Calculated properties

When Fr2Ag2ZrSe4 [C222] (at 300 K) is calculated with r2SCAN+rVV10, the 50% thermal conductivity accumulation frequency at 100 nm grain size is 29 1/cm and the 90% thermal conductivity accumulation frequency at 100 nm grain size is 84 1/cm.

We ran DFT-LDA on tetragonal Rh1 Sc2 Zn1 [P4/mmm] and found that its calculated energy gap is 0.00 eV.

When tetragonal Al2 Pd3 Zn1 [P4/mmm] (on the lattice of Mg2Pd3Zn) is calculated with r²SCAN, the frequency of the lowest Γ-point optical mode (negative values denote imaginary frequencies) is 69.66 1/cm.

We ran strained cells' stresses (r2SCAN+rVV10) on orthorhombic Ba1 Ca1 Sn1 [Pnma] and found that its longitudinal elastic constant c_l (input to AMSET) is 58 GPa.

When triclinic Li4 O22 Po1 Ta7 [P1] is calculated with r2SCANh, the volume per atom is 12.2 Å^3/atom.

We ran r2SCAN+rVV10 shifted to the HSE06 gap on rhombohedral H6 Hf1 Na2 O6 [R-3] and found that its long-wavelength index of refraction is 1.60, its high-frequency relative permittivity is 2.57, its real part of the complex refractive index at 589 nm is 1.62, its long-wavelength Δn is 0.016, its birefringence at 589 nm is 0.012 and its Abbe number is 57.

When rhombohedral Cd5 S1 Se1 Te3 [R3m] (R3m order with 29% unlike pairs) is calculated with GGA-PBEsol, the volume per atom is 31.0 Å^3/atom.

We ran r2SCAN+rVV10 on orthorhombic P1 Rb1 S1 Se2 [Immm] (at 300 K) and found that its cubic-to-harmonic force ratio in percent at classical thermal displacements is 19, its percent of heat-carrying phonon scattering due to four-phonon processes is 32 and its coherences' conductivity κ_C as a percentage of total lattice thermal conductivity is 24.

When hexagonal Ga1 Ni1 Pu1 [P-62m] is calculated with r²SCAN, the formation energy is -0.51 eV per atom.

We ran r²SCAN on rhombohedral As1 Na4 S8 Sc3 [R-3m] and found that its shortest As–S distance is 2.59 Å, its shortest Sc–S distance is 2.60 Å and its shortest Na–S distance is 2.85 Å.

When monoclinic Ag1 Au1 Ca4 O6 [C2/m] (1 + 1 superlattice) is calculated with r²SCAN, the volume per atom is 13.7 Å^3/atom.

We ran r²SCAN on PdPt [Pmmn] and found that its mean Bader charge on palladium atoms is 0.09 e and its mean Bader charge on platinum atoms is -0.09 e.

We ran r2SCAN with spin–orbit coupling on monoclinic Ag1 Se4 Sn2 Y1 [P2/m] (remark: The undoped crystal's own electrons and holes change the coefficient by 10 μV/K or more up to 10¹⁸ per cm³ at 600 K and up to 10¹⁹ at 900 K, and the second set's often at heavier doping and lower temperature too. Those values hang on the gap, and on giving electrons and holes the same relaxation time. r2SCAN usually makes a gap too narrow. HSE06 gives these bands a gap of 0.90 eV) and found that its intrinsic thermopower along the most conductive direction at room temperature is -416 uV/K, its intrinsic thermopower along the most conductive direction at 600 K is -205 uV/K, its intrinsic thermopower along the most conductive direction at 900 K is -139 uV/K, its intrinsic Seebeck coefficient along the second most conductive axis at 600 K is 495 uV/K, its intrinsic Seebeck coefficient along the second most conductive axis at 900 K is 352 uV/K and its undoped Seebeck coefficient along the third-best conducting direction at room temperature is 588 uV/K.

When tetragonal Au1 Ir3 Sn4 Sr2 [P-4m2] is calculated with r²SCAN, the strontium 4d density of states at the Fermi energy per eV per strontium atom is 0.50, the iridium 5d density of states at the Fermi energy per eV per iridium atom is 0.78, the gold 5d density of states at the Fermi energy per eV per gold atom is 0.12, the tin 5s density of states at the Fermi energy per eV per tin atom is 0.057 and the tin 5p density of states at the Fermi energy per eV per tin atom is 0.47.

When monoclinic Co1 Ga2 O6 Te1 [C2/c] is calculated with r2SCAN+U, the asymptotic Curie temperature is -2.3 K.

When orthorhombic Ca1 Mg2 N4 W1 [Pmn21] is calculated with r²SCAN, the maximum Pockels coefficient r_max is 1.14 pm/V, the (n³r)_max is 11.5 pm/V and the highest n³r normalized by the relative permittivity in the field direction is 1.13 pm/V.

When tetragonal Ag1 Ba2 Mg4 Sn3 [P-4m2] is calculated with r²SCAN, the volume per atom is 28.7 Å^3/atom.

When Mg2ZrZn3 [P4/mmm] is calculated with r²SCAN, the absorption cross section per unit volume of a small sphere in water from 400 to 700 nm is 13 μm²/μm³ and the absorption cross section per unit volume of a small sphere in water from 700 to 1350 nm is 3.8 μm²/μm³.

We ran r2SCAN+rVV10 on rhombohedral Cs2 S9 Ti2 [R3] and found that its m_n* parallel to the (001) plane is 16 m₀ and its electron effective mass along c is 1.1 m₀.

We ran r²SCAN on delta′-NbN [P63/mmc] and found that its 1D u_rms(Nb) at 298 K is 0.042 Å and its 1D u_rms(N) at 298 K is 0.057 Å.

We ran r2SCAN+rVV10 with HSE06 band edges on a film of Xe (111) on monoclinic BiVO4 (010) and found that its hole barrier from Xe into BiVO4 is -0.304 eV and its electron barrier from BiVO4 into Xe is 3.53 eV.

When Mo2N (100) on top of WSi2 (101) is calculated with r2SCAN+rVV10, the work of separation W_sep is 3.14 J/m², the shortest nearest-neighbor distance across the interface is 2.38 Å and the Φ(Mo2N) − Φ(WSi2) is -1.16 eV.

When rhombohedral Al6 Si5 [R-3c] (at 10 GPa) is calculated with GGA-PBEsol, the electron band mass is 0.21 m₀.

When the cubic F6 K1 Sc1 Tl2 (100) surface [Fm-3m] is calculated with r²SCAN, the surface energy γ is 0.23 J/m².

We ran r²SCAN on spinel MgAl2S4 and found that its volumetric mass density is 2.60 g/cm^3, its energy relative to competing phases is 19 meV atom⁻¹ and its cohesive energy of the solid is 4.34 eV per atom.

When Ca2AlWO6 [P21/c] is calculated with r2SCAN+U, the hull distance is 26 meV atom⁻¹ and the volumetric mass density is 5.85 g/cm^3.

When monoclinic Hf3 Se4 [C2/m] is calculated with r²SCAN, the width of the hyperbolic frequency range is 0.12 eV and the mean interband ε″ (800–2500 nm) is 22.

When Mg on the Ga site in monoclinic Ca1 Ga3 La1 S7 [P21] (site 2a at 0.51 0.15 0.76) is calculated with r2SCAN with HSE06 band edges, the emission bandwidth at room temperature for electron capture by a center of charge 0 is 0.48 eV.

We ran GFN1-xTB (tight binding) on tetragonal Ga1 N1 [P42/mnm] (at 4 GPa) and found that its volume per atom is 13.1 Å^3/atom. In experiments on Ga1 N1 (P63mc) at ambient pressure, the volume is 11.52 Å³/atom (diffraction).

We ran GGA-PBEsol on a (0001) film of V (about 11 Å thick, with Nb for the outermost V) and found that its calculated energy gap is 0.00 eV.

When Li on Mg's site in Y2MgSe4 [Fd-3m] is calculated with r2SCAN+rVV10 with HSE06 band edges (remark: further charges may be stable), the acceptor level (0/-1) above E_v is 0.24 eV and the acceptor level (0/-1) below E_c is 1.92 eV.

We ran r2SCAN+rVV10 on orthorhombic Bi1 H1 O6 Se2 [Cmc21] and found that its C11 is 74.6 GPa, its C12 is 2.6 GPa, its C13 is 6.1 GPa, its C22 is 36.0 GPa, its C23 is -4.6 GPa and its C33 is 24.8 GPa.